DFT results

* Li<sub>6</sub>CrF<sub>12</sub> (R-3, #148): HSE06 calculated band gap 1.34 eV
* PdSnAs<sub>2</sub> (C2/m, #12): r2SCAN calculated band gap 0.00 eV
* In<sub>2</sub>TeSe (P-6m2, #187): QSGW calculated band gap 1.28 eV
* Ba<sub>0.375</sub>Sr<sub>0.625</sub>Cu<sub>2</sub>O<sub>2</sub> (I4<sub>1</sub>/amd, #141), random substitutional alloy: HSE06 calculated band gap 2.93 eV
* C<sub>26</sub>H<sub>10</sub>F<sub>2</sub>N<sub>4</sub>S<sub>2</sub> (P-1, #2): HSE06+D3 calculated band gap 0.91 eV
* In3Al2PSb4 (R3m), +1% biaxial strain in the (0001) plane: PBEsol calculated band gap 0.00 eV
* Li<sub>2</sub>TeBr<sub>6</sub> (P-31m, #162): HSE06 calculated band gap 2.89 eV
* NiNb<sub>4</sub>S<sub>8</sub> (P6<sub>3</sub>/mmc, #194): HSE06 calculated band gap 0.00 eV
* KLi<sub>2</sub>As (Pmmn, #59): GW (G0W0@r2SCAN) calculated band gap 1.91 eV
* CdSiAsP (Cc, #9): HSE06 calculated band gap 1.82 eV
* Ni<sub>3</sub>Cu (R-3m, #166): HSEsol calculated band gap 0.00 eV
* CsRb<sub>2</sub>TiF<sub>7</sub> (P4/mbm, #127): HSE06 calculated band gap 5.02 eV
* ZrPd5Ga (P4/mmm), +1% uniaxial strain along [001]: HSE06 calculated band gap 0.00 eV
* LiLa<sub>2</sub>RuO<sub>6</sub> (P2<sub>1</sub>/c, #14): HSE06 calculated band gap 2.55 eV
* Y<sub>2</sub>Co<sub>2</sub>Ge<sub>3</sub> (Cmcm, #63): HSE06 calculated band gap 0.00 eV
* Li<sub>2</sub>GdYF<sub>8</sub> (I-4, #82): HSE06 calculated band gap 10.14 eV
* CaFe4Al6Si2 (Immm): r2SCAN calculated band gap 0.00 eV
* rutile (TiO<sub>2</sub>): HSE06 calculated band gap 3.38 eV; vs lab value: band gap = 3.05 eV (rutile, crystalline)
* Zn<sub>3</sub>AsCl<sub>3</sub> (Pm, #6): DD-RSH-CAM calculated band gap 2.98 eV
* C<sub>16</sub>H<sub>26</sub>Cl<sub>2</sub>N<sub>4</sub>O<sub>4</sub>Pt (P-1, #2): HSE06 calculated band gap 2.82 eV
* CdScIO6 (P-31c): HSE06 calculated band gap 3.66 eV
* FeIn<sub>2</sub>SnO<sub>6</sub> (R-3, #148), magnetic moments reversed on every other (10-10) plane: r2SCAN calculated band gap 0.00 eV
* Zr2N2O (I4/mmm): HSE06 calculated band gap 2.67 eV
* Cr12P7 (P-6): r2SCAN calculated band gap 0.00 eV
* Ir<sub>4</sub>Cu<sub>3</sub> (R3, #146): WC calculated band gap 0.00 eV
* zircon-type YbAsO<sub>4</sub>, +3% [001] uniaxial strain: PBEsol (remark: 4f levels left out) calculated band gap 3.51 eV
* WNi7 (Fm-3m), +0.8% uniaxial strain along [111]: HSE06 calculated band gap 0.00 eV
* Ag3PS4 (Pmn21): HSE06 calculated band gap 2.24 eV; vs lab value: band gap = 2.43 eV (powder, diffuse reflectance)
* V2Be3Zn (P63/mmc): r2SCAN calculated band gap 0.00 eV
* LaPtPb<sub>2</sub>Si (I4mm, #107), +2.4% [110] uniaxial strain: HSE06 calculated band gap 0.00 eV
* Zn<sub>3</sub>SeS<sub>2</sub> (Cc, #9): HSE06 calculated band gap 2.99 eV
* SrLa<sub>2</sub>Se<sub>4</sub> (Fd-3m, #227): r2SCAN calculated band gap 2.69 eV